r2SCAN meta-GGA predicts that intermetallic ScMg₂Ga [P4/mmm] has a first-neighbor distance r(Mg–Mg) of 2.96 Å and a shortest Sc–Ga bond length of 2.96 Å. GGA-PBEsol gives intermetallic V₂Fe₅ [I4/mmm] an electronic DOS in a window of about ±0.4 eV centered on the Fermi energy of 0.824 states/eV per atom, a spin polarisation near the Fermi level of 26.87 % and a largest local spin magnetic moment μ_spin of 2.453 Bohr magnetons. PBEsol+DMFT predicts that NaMoIn₂F₆ (sodium molybdenum indium fluoride) [P4/mmm] (P4/mmm chemical order, 33% hetero-pairs) has a calculated energy gap of 2.44 eV. r²SCAN+rVV10 predicts that Cs₅Sb₂Br₁₂ [C2/m] has a volume per atom of 47.9 Å³/atom. r2SCAN meta-GGA gives fluorite-type strontium chloride ((111) in-plane biaxial strain of -2.4%) a wavenumber of the lowest-lying optical phonon at the Brillouin zone centre (negative if imaginary) of 130.5 cm⁻¹, a mean κ_lat (T = 300 K) of 2.945 W m-1 K-1, a lattice thermal conductivity perpendicular to the c axis at room temperature of 3.002 W m-1 K-1, a c-axis κ_lat at room temperature of 2.831 W m-1 K-1 and an orientation-averaged phonon thermal conductivity at room temperature for isotopically pure material of 2.966 W m-1 K-1. As measured, unstrained SrCl2 (Fm-3m) has a thermal conductivity of 2.2074 W/(m K) (ceramic, 299.01 K, hot pressed with 3 vol% TiO2, corrected for TiO2 and radiation, radial heat flow), a thermal conductivity of 2.11 W/(m K) (ceramic, 300 K, hot-pressed, impure, corrected for 3 vol% TiO2 opacifier) and a thermal conductivity of 2.3 W/(m K) (300 K). r2SCAN meta-GGA gives AgBi₂Se₃F [P2₁/m] a single-crystal elastic constant C11 of 78.3 GPa, a single-crystal elastic constant C12 of 52.7 GPa, a single-crystal elastic constant C13 of 48.9 GPa, a single-crystal elastic constant C22 of 91.7 GPa, a single-crystal elastic constant C23 of 43.9 GPa and a single-crystal elastic constant C33 of 71.5 GPa. HSE06 hybrid DFT gives a nearest-neighbor V(O)–Ga(Zr) pair in monoclinic zirconia a (+2/+1) CTL above the VBM of 0.48 eV, a (+2/+1) CTL below the CBM of 4.73 eV, a (+1/−1) CTL above the VBM of 3.74 eV, a (+1/−1) CTL below the CBM of 1.47 eV, a (−1/−2) CTL above the VBM of 5.05 eV and a (−1/−2) CTL below the CBM of 0.16 eV. r²SCAN+U+rVV10 predicts that Fe₂Sb₂O(CO₂)₂F₁₄ [P1] has a ΔH_f of -2.17 eV/atom. PET-OMAD-S (machine-learned potential) predicts that YAuTe₂ (yttrium gold telluride) [R3̄m] has a bulk modulus of 37 GPa. r2SCAN meta-GGA predicts that SrZrP₂ (strontium zirconium phosphide) [R3̄m] has a phonon MFP at 50% of cumulative κ_L at room temperature from the Boltzmann transport equation with r2SCAN of 28.3 nm, a fractional four-phonon contribution to the inverse lifetime of heat-carrying phonons at room temperature from Boltzmann transport theory at the r2SCAN level of 6.1 % and a lattice thermal conductivity enhancement on isotopic purification at room temperature (r2SCAN) of 2.4 %. HSE06 hybrid DFT gives KNaMg₃O₄ (potassium sodium magnesium oxide) [Cm] a calculated smallest direct band-gap energy E_g,dir of 4.10 eV. r²SCAN+rVV10 predicts that K5AuAs2 [P63/mmc] has a volume per atom of 33.5 Å³/atom. As measured, it has a volume of 34.15 Å³/atom (diffraction). HSE06+SOC gives hole carriers in Li₃Ba₂NbN₄ (lithium barium niobium nitride) [C2/c] a thermopower at room temperature for a doping level of 1e+18 cm⁻³ of 723 μV K⁻¹, a thermopower at room temperature for a doping level of 1e+19 cm⁻³ of 525 μV K⁻¹, a thermopower at room temperature for a doping level of 1e+20 cm⁻³ of 328 μV K⁻¹ and a thermopower at room temperature for a doping level of 1e+21 cm⁻³ of 145 μV K⁻¹. r2SCAN meta-GGA predicts that manganese [C2/m] has a first-neighbor distance r(Mn–Mn) of 2.68 Å. r2SCAN meta-GGA gives Na2P2S6 [P21/m] a single-crystal elastic constant C44 of 7.6 GPa, a single-crystal elastic constant C55 of 2.3 GPa, a single-crystal elastic constant C66 of 3.9 GPa, a single-crystal elastic constant C15 of 1.9 GPa, a single-crystal elastic constant C25 of 1.4 GPa and a single-crystal elastic constant C35 of -3.5 GPa. r2SCAN meta-GGA predicts that antiperovskite Dy₃AlC (remark: may be too low, without LO-TO splitting) has a phonon cutoff frequency of 524 cm⁻¹. r2SCAN meta-GGA gives the (103) facet of ThCr2Si2-type PuCo₂Si₂ (top layer Co, then Si) an E_vac − E_F of 3.77 eV. r²SCAN+U gives Na3CrCl6 [P-31c] (at 300 K) an ω at 50% κ_ph accumulation of 30 cm⁻¹ and an ω at 90% κ_ph accumulation of 120 cm⁻¹. r²SCAN+rVV10 gives Rb₈IBr₄Cl₃ [R3̄m] an energy offset between the first and second valence bands of 0.04 eV. r2SCAN meta-GGA gives LaVGe₃ (lanthanum vanadium germanide) [P6₃/mmc] a bulk modulus of 90 GPa. GGA-PBEsol predicts that BaCu₄As₂ (barium copper arsenide) [Cmmm] ((100) biaxial strain, ε_∥ = +2.4%, ε_⊥ = 0) has an electronic DOS in a window of about ±0.2 eV centered on the Fermi energy of 0.385 states/eV per atom and a half-trace of the in-plane stress tensor (compression negative) of 3.628 GPa. r2SCAN meta-GGA predicts that the (101) surface of LaAu3Si [I4mm] (ending in half a plane of La over Au) has a γ_avg of 1.07 J m⁻² and a tensile surface stress averaged over both faces and all in-plane directions of 1.0 N/m. r²SCAN+rVV10 predicts that the (311) facet of tin disulfide [Fd3̄m] has a surface formation energy of 0.56 J m⁻². r2SCAN meta-GGA gives NaLi₂MoO₄ (sodium lithium molybdenum oxide) [P4̄2c] a ΔH_f of -2.13 eV/atom.